DFT results

- IrRuMgSi (F4̄3m): r²SCAN interband ε2 (0.5 eV) 18, interband ε2 (0.75 eV) 5.6, interband ε2 (1 eV) 3.0, interband ε2 (1.25 eV) 2.0, interband ε2 (1.5 eV) 2.5, interband ε2 (2 eV) 6.6
- RhBi4 (P4/nbm): r2SCAN+rVV10 plasma frequency 4.06 eV, rms Fermi velocity 5.47 ×10⁵ m/s, resistivity times mean free path 17.7 ×10⁻¹⁶ Ω m², lowest plasma frequency 4.03 eV, highest plasma frequency 4.14 eV, resistivity times mean free path along best axis 17.2 ×10⁻¹⁶ Ω m²
- In₃RhNi₂Y₃ (P6̄2m): r²SCAN electrons per atom (filled shells, Y 4d) 2.1, band centre from the Fermi level (filled shells, Y 4d) -2.08 eV, electrons per atom (filled shells, Ni 3d) 8.9, band centre from the Fermi level (filled shells, Ni 3d) -1.62 eV, electrons per atom (filled shells, Rh 4d) 8.5, band centre from the Fermi level (filled shells, Rh 4d) -2.22 eV
- MoMg₃N₄ (Pmn2₁), Mgᵢ defect, chemical potentials set by the host's decomposition products: r2SCAN with HSE06 band edges (remark: further charges may be stable) formation energy with Fermi level in mid gap 1.96 eV
- Zn₄SeS₃ (P4̄3m): r²SCAN energy above hull 8 meV/atom, cohesive energy 3.10 eV/atom, density 4.46 g/cm³
- ReBiO₄ (Cmcm): r²SCAN bulk modulus 148 GPa
- LuAsO₄ (lutetium arsenate) (P2₁/c): HSE06 volume 10.7 Å³/atom [experiment: LuAsO4 (I41/amd): volume 12.53 Å³/atom (diffraction)]
- ThGaLiCl₆ (P3̄1c): r2SCAN+rVV10 hole mass (in the ab plane) 1.1 m_e, hole mass (along c) 0.77 m_e
- ZnCuAl4O8 (F-43m), at 4 GPa: mBEEF density of states within about 0.4 eV of the Fermi level 0.222 states/eV per atom, spin polarisation near the Fermi level -97.62 %, largest spin moment on one atom 0.654 μB
- cubic Mn₇SrO₁₂: PBEsol lattice constant a 7.358 Å, density 5.538 g/cm³, mean distance to the nearest neighbour 1.965 Å
- Ba2AlTe4 (P21/m): r2SCAN + spin-orbit coupling (remark: The undoped crystal's own electrons and holes change the coefficient by 10 μV/K or more up to 10²⁰ per cm³ at 300 K, up to 10²¹ at 600 K and up to 10²¹ at 900 K, and the second set's often at heavier doping and lower temperature too. Those values, of which some even have their sign reversed, hang on the overlap, and on giving electrons and holes the same relaxation time. r2SCAN can close a real gap. HSE06 gives these bands no gap) undoped Seebeck coefficient (300 K) -12 μV/K, undoped Seebeck coefficient (600 K) 0 μV/K, undoped Seebeck coefficient (900 K) 0 μV/K
- Nb₂O₅(100) on a cubic ZnS(110) substrate: r2SCAN+rVV10 with HSE06 band edges valence offset (film less substrate) -2.45 eV, conduction offset (film less substrate) -1.75 eV